First-principles data

Crystal & Symmetry & Theory & Volume [Å³ per atom] & experimental value \\
\hline
rhombohedral Co$_{4}$Ga$_{2}$WZr & R-3m & r2SCAN & 13.2 & - \\
tetragonal F$_{5}$RbTc & P4/mmm & HSE06+D3 & 18.4 & - \\
KPt2Zn & R-3m & r²SCAN+rVV10 & 24.9 & - \\
Mn2CrO6 & C2/m & r²SCAN+rVV10 & 9.2 & - \\
trigonal As$_{6}$Ti$_{5}$ & P-31m & r2SCAN & 18.8 & - \\
rhombohedral gallium trifluoride & - & PET-OMat-S (machine-learned potential) & 12.5 & volume 11.77 Å³/atom (293 K, diffraction) \\
cubic N$_{4}$Nd$_{3}$Th & Pm-3m & r²SCAN+rVV10 & 17.0 & - \\
half-Heusler MgPdSb & F-43m & r2SCAN & 20.8 & - \\
rhombohedral InNaSe$_{2}$ & R-3m & PBE+rVV10L & 24.4 & volume 23.79 Å³/atom (diffraction) \\
antifluorite diberyllium boride & - & r2SCAN & 8.0 & volume 8.49 Å³/atom (diffraction) \\
rhombohedral BBe$_{2}$F$_{2}$O$_{3}$Tl & R32 & r2SCAN & 12.4 & volume 12.60 Å³/atom (293 K, diffraction) \\
cubic Li$_{2}$O (lithia) & Fm-3m & PBE & 8.3 & volume 8.22 Å³/atom (diffraction) \\